Computed values

| Compound | Symmetry | System | experiment | Theory | Volume per atom [A^3/atom] |
|---|---|---|---|---|---|
| NiV2Te2O10 | P-1 | - | volume = 11.92 Å³/atom (293 K, diffraction) | r2SCAN+U | 11.9 |
| Al<sub>6</sub>As<sub>5</sub>Sb | #21 | pressurized to 1 GPa | - | PBEsol | 23.6 |
| Ir<sub>3</sub>Co | #47 | - | - | r2SCAN | 13.5 |
| Zn<sub>2</sub>RaAs<sub>2</sub> | #139 | - | - | r2SCAN | 24.0 |
| Sn<sub>4</sub>Ta<sub>3</sub>Hf | #69 | - | - | r2SCAN | 20.8 |
| Co3Pd3Ni | R3m | - | - | EAM (force field) | 12.9 |
| TiAu<sub>2</sub>Se<sub>3</sub> | #44 | - | - | MS2 | 23.6 |
| CaBF5 | Pmn21 | - | - | WC | 10.6 |
| CuRbCl<sub>3</sub> | #194 | - | CuRbCl3 (Pbcn): volume = 25.63 Å³/atom (diffraction) | r2SCAN+rVV10 | 23.7 |
| Pd<sub>6</sub>Ca<sub>2</sub>As<sub>3</sub> | #189 | - | - | r2SCAN | 18.5 |
| NpBi<sub>2</sub>CaO<sub>8</sub> | #65 | - | - | r2SCAN | 15.1 |
| USb | #225 | - | volume = 29.85 Å³/atom (diffraction) | r2SCAN | 32.1 |